Simulation summary

PBE run on 3R-WS2 finished: computed smallest valence-to-conduction band gap at the same k-point = 1.966 eV; vs lab value: smallest direct gap = 2.06 eV (3R, 77 K, A exciton transition energy, exciton binding not added)
GW (G0W0 from LDA) run on antifluorite Rb2Te (space group Fm-3m), -3% uniaxial strain along [001] finished: computed smallest valence-to-conduction band gap at the same k-point = 3.403 eV
PBE run on ZrTiO4 (zirconium titanium oxide) (space group Pmc21, orthorhombic), (110) surface plane, slab thickness = 7.1 Å finished: computed smallest valence-to-conduction band gap at the same k-point = 3.389 eV; vs lab value: bulk ZrTiO4 (alloy, Pbcn): band gap = 3.65 eV (diffuse reflectance at room temperature)
HSE06@PBE run on zinc-blende GaAs (space group F-43m), at 8 GPa finished: computed smallest valence-to-conduction band gap at the same k-point = 2.094 eV; vs lab value: GaAs (zincblende, F-43m) at ambient pressure: band gap = 1.42 eV (300 K, spectroscopic ellipsometry)